B2Rh3Sc (space group #191)
functional: HSE
cell volume per atom: 12.4 Å3/atom

zinc monoselenide (space group #136), ε_biax = -0.75% in the (100) plane
functional: r²SCAN
cell volume per atom: 23.8 Å3/atom
experimental value: unstrained ZnSe (F-43m): volume = 22.76 Å³/atom (diffraction)

B2BaO6Pu (space group #148)
functional: r²SCAN
cell volume per atom: 14.3 Å3/atom

Al2NP (space group Pmn21)
functional: TPSS
cell volume per atom: 14.7 Å3/atom

B2Mg2Rh5Sn (space group #127)
functional: r²SCAN
cell volume per atom: 13.4 Å3/atom

CaF6Sn2 (space group #2)
functional: r²SCAN+rVV10
cell volume per atom: 16.0 Å3/atom
experimental value: volume = 16.73 Å³/atom (diffraction)

CuK3Se2 (space group #167)
functional: r²SCAN+rVV10
cell volume per atom: 33.1 Å3/atom

K2Ti4O9 (space group C2/m)
functional: r²SCAN
cell volume per atom: 13.3 Å3/atom

As2CaEu2OYb (space group #71)
functional: r²SCAN
cell volume per atom: 23.6 Å3/atom

C3GeSi4 (space group #25), ε_biax = -1% in the (001) plane
functional: HSE
cell volume per atom: 12.2 Å3/atom

1T-VTe2 (space group P-3m1), +1% uniaxial strain along [0001]
functional: rev-vdW-DF2
cell volume per atom: 24.9 Å3/atom
experimental value: unstrained VTe2 (C2/m): volume = 24.47 Å³/atom (diffraction)

Ca2IrN2Rh (space group #47)
functional: vdW-DF
cell volume per atom: 17.1 Å3/atom

ordered Cs1.5Na0.5BeH4 (space group #164)
functional: r²SCAN
cell volume per atom: 17.1 Å3/atom

NpO12Yb6 (space group #148)
functional: r²SCAN
cell volume per atom: 13.3 Å3/atom

magnesium orthogermanate (space group #122), ε_biax = +1.5% in the (001) plane
functional: PET-MAD-S 1.6 (machine-learned potential)
cell volume per atom: 12.3 Å3/atom
experimental value: unstrained Mg2GeO4 (Fd-3m): volume = 10.01 Å³/atom (diffraction)

CGe3Sn2 (space group #156)
functional: MACE-MPA-0 (machine-learned potential)
cell volume per atom: 22.7 Å3/atom

Ag3O4Sb (space group #218), -2% axial strain in the [110] direction
functional: GGA-PBEsol
cell volume per atom: 14.9 Å3/atom

CoPd4 (space group #139)
functional: r²SCAN
cell volume per atom: 14.2 Å3/atom

LaAlS3 (space group P21/c)
functional: r²SCAN
cell volume per atom: 23.8 Å3/atom

Ba2NiZn (space group R3m)
functional: r²SCAN+rVV10
cell volume per atom: 34.6 Å3/atom

ordered In0.5Ga0.5S (space group #11), ε_biax = +1.6% in the (010) plane
functional: HSE
cell volume per atom: 30.0 Å3/atom

B4InN5 (space group #44)
functional: GGA-PBEsol
cell volume per atom: 7.3 Å3/atom

AgCoInPd (space group #47)
functional: optB88-vdW
remark: doubtful: it relaxed to a cell whose proportions differ from the given one's by over 8%
cell volume per atom: 16.0 Å3/atom

As7GaS48Sb24 (space group #8)
functional: r²SCAN+rVV10
cell volume per atom: 24.4 Å3/atom